## AlH3O3 (P21/c, 56 atoms per cell, diffraction)
Experimental results
cell volume V: 428 Å³

## BaMgF4 (Cmc21, Z = 4, 10 K, synchrotron powder diffraction)
Experimental results
cell volume V: 346 Å³

## Pb2FeWO6 (Fm-3m, 40 atoms per cell)
Experimental results
cell volume V: 522 Å³

## BaV2SeO8 (Pnma, Z = 4, 296 K, diffraction)
Experimental results
cell volume V: 673 Å³

## WS2 (3R, R3m, hexagonal axes, Z = 3)
Experimental results
cell volume V: 159 Å³

## Ba2SrIn2O6 (La2SrCu2O6 type, I4/mmm, 22 atoms per cell, diffraction)
Experimental results
cell volume V: 370 Å³

## H10C5NClO (P212121, Z = 4, 200 K, diffraction)
Experimental results
cell volume V: 692 Å³

## CaGaGe (P63/mmc, Z = 4, diffraction)
Experimental results
cell volume V: 268 Å³

## La2Sn2O7 (cubic pyrochlore, Fd-3m, 88 atoms per cell, powder XRD)
Experimental results
cell volume V: 1220 Å³

## BaSb2O6 (PbSb2O6 type, P-31m, Z = 1)
Experimental results
cell volume V: 140 Å³

## Er3Al5O12 (Ia-3d, 160 atoms per cell, 293 K, diffraction)
Experimental results
cell volume V: 1720 Å³

## Cs7O (P-6m2, Z = 3, single crystal, 223 K, X-ray diffraction)
Experimental results
cell volume V: 2110 Å³

## GaAs (P63mc, 4 atoms per cell, powder)
Experimental results
cell volume V: 90 Å³

## BaAl2O4 (P6322, Z = 2, diffraction)
Experimental results
cell volume V: 206 Å³

## UB12 (Fm-3m, 52 atoms per cell)
Experimental results
cell volume V: 417 Å³

## Th6Mn23 (D8a, Fm-3m, Z = 4)
Experimental results
cell volume V: 1930 Å³

## KCl (Fm-3m, 8 atoms per cell, diffraction calibration standard)
Experimental results
cell volume V: 249 Å³

## H7C6SN (Pc, Z = 2, 203 K, diffraction)
Experimental results
cell volume V: 313 Å³

## Bi2O3 (Pccn, Z = 4, 293 K, diffraction)
Experimental results
cell volume V: 352 Å³

## C5H9PO4S (Pna21, 80 atoms per cell, 292 K, diffraction)
Experimental results
cell volume V: 800 Å³

## ErCd2Cu (Cmcm, 16 atoms per cell, diffraction)
Experimental results
cell volume V: 338 Å³

## TiPO4 (Cmcm, 24 atoms per cell, diffraction)
Experimental results
cell volume V: 266 Å³

## C4H6O (P-1, Z = 4, 200 K, diffraction)
Experimental results
cell volume V: 375 Å³

## Rb2PdCl4 (tetragonal, P4/mmm, 7 atoms per cell)
Experimental results
cell volume V: 227 Å³

## Ba2CdTe3 (Pnma, 24 atoms per cell, 293 K, diffraction)
Experimental results
cell volume V: 893 Å³

## H10PdC6S4O2 (Pbca, Z = 4, 100 K, diffraction)
Experimental results
cell volume V: 1120 Å³

## GeCo2O4 (cubic normal spinel, Fd-3m, 56 atoms per cell, powder, x-ray diffraction)
Experimental results
cell volume V: 576 Å³

## RuS2 (pyrite, Pa-3, Z = 4)
Experimental results
cell volume V: 176 Å³

## CrPb2F7 (P21/c, 40 atoms per cell, 293 K, diffraction)
Experimental results
cell volume V: 586 Å³

## Ag3PS4 (Pmn21, 16 atoms per cell, diffraction)
Experimental results
cell volume V: 341 Å³

## CeAl8Co2 (Pbam, 44 atoms per cell, 293 K, diffraction)
Experimental results
cell volume V: 722 Å³

## Gd3Al5O12 (Ia-3d, Z = 8, 295 K, powder X-ray diffraction)
Experimental results
cell volume V: 1780 Å³